monoclinic Mg4 S1 Se1 Te2 (Pm) by r²SCAN+rVV10 => mean electron mass 0.24 m_e
tetragonal Ca2 Li1 N4 Np1 (I4/mmm), 237Np nuclear gamma resonance (NGR) spectrum by r2SCAN => isomer shift against NpAl2 (Np) -65 mm/s
hexagonal Br3 La1 (P6$_3$/mmc) by HSE06 => calculated smallest direct gap 4.130 eV; vs experiment: Br3 La1 (P63/m): band gap 5.9 eV
orthorhombic Al5 P1 Ru6 (Immm), neutral Al-on-Ru antisite defect (Al$_\text{Ru}$) (next to 6 Al, 2 P and 6 Ru), cell size N$_{atoms}$ = 24 by HSE06 => density of states within about 0.4 eV of the Fermi level 0.189 states/eV per atom
Al$_2$O$_3$-SiO$_2$-ZrO$_2$ glass (36.9 mol% SiO$_2$ and 21.3 mol% ZrO$_2$, balance Al$_2$O$_3$) by r²SCAN+rVV10 (remark: a learned potential made the glass) => density 3.354 g/cm³, Young's modulus 127.378 GPa, mean coordination of the cations 4.659, mean bond length 1.831 Å, formation energy -3.195 eV/atom
WTi3Se8 (P-6m2), on the lattice of WMo3Se8 by LAK => calculated band gap 0.00 eV
NbCoRu (P63/mmc) by r2SCAN => states at the Fermi level 0.58 per eV per atom
tetragonal Eu2 H4 Li1 (I4/mmm) by r2SCAN => plasma frequency 1.76 eV, rms Fermi velocity 1.63 ×10⁵ m/s, resistivity times mean free path 31.5 ×10⁻¹⁶ Ω m², lowest plasma frequency 1.73 eV, highest plasma frequency 1.80 eV, resistivity times mean free path along best axis 30.5 ×10⁻¹⁶ Ω m²
trigonal As3 Ga3 In2 S3 (P31m), temperature: 900, bands: hse06, carriers: electrons, doping: 19 by phonons at Γ and the response to a field (r²SCAN) => static permittivity, as AMSET was given it 11.3, polar phonon's effective energy 35 meV
tetragonal Hf1 Ni4 Zn8 (I4/mmm) by r2SCAN => width of hyperbolic range 0.00 eV, mean interband ε2 from 800 to 2500 nm 44
orthorhombic Mg2 Pd3 Sc4 Zn3 (Imm2) by HISS => calculated band gap 0.00 eV
tetragonal Cr3 Sb8 W1 (P422), -3.6% biaxial strain parallel to (110) by optPBE-vdW => net moment 0.59 μB/atom
monoclinic As3 Mg2 P1 Sn2 (C2) by HSE06 + spin-orbit coupling => undoped conductivity over relaxation time (best conducting, 900 K) 0.00051 ×10¹⁸ per Ω m s, undoped conductivity over relaxation time (second, 900 K) 0.00045 ×10¹⁸ per Ω m s, undoped conductivity over relaxation time (third, 900 K) 0.00042 ×10¹⁸ per Ω m s
tetragonal Ca1 Ge1 O3 (I4$_1$/a) by r²SCANh => electronic permittivity 3.29, lowest optical vibration at Γ 96 cm⁻¹, highest vibration at Γ, with the longitudinal shift 838 cm⁻¹
rhombohedral O2 Rb1 Tm1 (R$\bar{3}$m) by r2SCAN => mean electron mass 0.57 m_e
film of cubic NiAl(110) on orthorhombic LaScO$_3$(100) by r²SCAN+rVV10 => shortest distance across 1.82 Å, interface dipole 1.43 eV
monoclinic Ba1 K2 S4 Sn2 (C2/m) by HSE06 => calculated least direct gap 1.38 eV, calculated band gap with spin-orbit coupling 1.28 eV, calculated least direct gap with spin-orbit coupling 1.36 eV
cubic SrCl$_2$ by HSE06 => calculated band gap 6.58 eV; vs experiment: band gap 7.5 eV (Cl K and L2)
cubic Ba1 Pd3 S4 (Pm$\bar{3}$n) by r2SCAN => absorption of a small sphere in water (400 to 700 nm) 18 μm²/μm³, absorption of a small sphere in water (700 to 1350 nm) 5.3 μm²/μm³
ReNCl4 (I4) by r²SCAN + spin-orbit coupling (remark: The undoped crystal's own electrons and holes change the coefficient by 10 μV/K or more up to 10¹⁹ per cm³ at 900 K, and the second set's often at heavier doping and lower temperature too. Those values hang on the gap, and on giving electrons and holes the same relaxation time. r2SCAN usually makes a gap too narrow. HSE06 gives these bands a gap of 1.87 eV) => undoped Seebeck coefficient with scattering by density of states (600 K) -652 μV/K, undoped Seebeck coefficient with scattering by density of states (900 K) -428 μV/K
SrGe2Br3Cl3 (Cm) by SCAN+rVV10 (remark: doubtful: the cell and its end members may not have kept one structure) => energy of mixing from SrGe2Br6 and SrGe2Cl6 in the C2/m structure -0.887 meV/atom
WNi9Ge2 (P4/mmm) by r2SCAN => reflectance (450 nm) 57 %, reflectance (550 nm) 59 %, reflectance (633 nm) 65 %, reflectance (650 nm) 66 %
orthorhombic Bi1 Ga1 O3 (Pmc2$_1$) by r2SCAN (remark: without LO-TO splitting) => top optical phonon 691 cm-1
Ni3Si on Si(111), with segregated Ti by r²SCAN with HSE06 band edges (remark: this method failed its lab check) => electron barrier 0.54 eV, hole barrier 0.58 eV
hexagonal Ba3 O3 S4 V2 (P6$_3$) by r2SCAN => bulk over shear modulus 2.50, longitudinal sound speed 4.21 km/s, transverse sound speed 2.15 km/s, mean sound speed 2.41 km/s, Debye temperature 254 K, minimum lattice thermal conductivity 0.60 W/(m K)
Sc4Mn2Fe2Si3Ge (Pm), -1.5% biaxial strain in the (010) plane by r2SCAN => lattice constant a 6.577 Å, lattice constant b 3.874 Å, lattice constant c 7.560 Å, density 4.813 g/cm³, mean distance to the nearest neighbour 2.560 Å, shortest distance from Ge to its first shell of neighbours 2.514 Å
Sc6RhZn5 (Cmmm) by r2SCAN => states at the Fermi level per eV per atom of its element (Sc 3d) 0.81, states at the Fermi level per eV per atom of its element (Rh 4d) 0.15, states at the Fermi level per eV per atom of its element (Zn 3d) 0.015
monoclinic Ba2 Ga1 Ge1 P1 (P2$_1$/m) by r²SCAN+rVV10 => mean Bader charge (Ba) 1.30 e, mean Bader charge (Ga) 0.07 e, mean Bader charge (Ge) -1.17 e, mean Bader charge (P) -1.51 e
monoclinic Ta1 Te6 Ti2 (C2/m) by r²SCAN+rVV10 => mean interband ε2 from 800 to 2500 nm 19
cubic B1 Li1 Si1 (F$\bar{4}$3m), (331)-oriented surface by r²SCAN+rVV10 (remark: may be polar) => surface energy 1.98 J/m2
orthorhombic O5 Ta2 (Pmmn), conduction electrons by HSE06 + spin-orbit coupling => highest power factor over relaxation time (300 K) 11 ×10¹⁰ W/(m K² s), highest power factor over relaxation time (600 K) 32 ×10¹⁰ W/(m K² s), highest power factor over relaxation time (900 K) 58 ×10¹⁰ W/(m K² s)
Ti3RuIr2 (P4/mmm) by r2SCAN => unscreened plasma energy of free electrons 4.82 eV, least unscreened plasma energy over polarisations 4.21 eV, lowest plasmon 11.72 eV, sunlight absorbed by an opaque piece 43 %, daylight through a 10 nm film 14 %, width of hyperbolic range 0.00 eV